Formula, Symmetry, lab value, Theory, Remark, Result
GaF3, Im-3, "GaF3 (R-3c): band gap 9.8 eV; GaF3 (rhombohedral, R-3c): band gap 9.6 eV", HSE06, -, calculated least direct gap 7.66 eV; calculated band gap with spin-orbit coupling 7.64 eV
Ca6CrN5, P63/mcm, -, r2SCAN, -, formation energy -1.03 eV per atom
Tl3SbS3, R3m, -, r2SCAN+rVV10 and r2SCAN, -, hole Frohlich coupling 1.24; hole polaron binding 27 meV; hole polaron mass 0.72 m_e; mean longitudinal polar phonon 21 meV
NiB8, C2/m, -, r2SCAN, -, density 3.62 g/cm³; energy above competing phases 92 meV/atom; cohesive energy 5.98 eV/atom; states at Fermi level 0.14 per eV per atom
B3AsO6, C2, -, r2SCAN, -, electronic permittivity 3.06; ionic permittivity 11.4; refractive index 1.75; birefringence 0.232; reflectance below the gap 0.074; electronic polarisability 10.4 Å³ per formula unit
ZrTiAg, P4/mmm, -, SevenNet-l3i5 (machine-learned potential), without LO-TO splitting, highest zone-center phonon 240 cm⁻¹
C4H6ON2S2, P-1, "volume 11.99 Å³/atom (296 K, diffraction)", r2SCAN+rVV10, -, volume 11.2 Å³ per atom
film of Cd(0001) on PdSi(111) (MnP type), -, -, r2SCAN+rVV10, -, work of separation 1.61 J/m²; contact angle 0 degrees; spacing 1.81 Å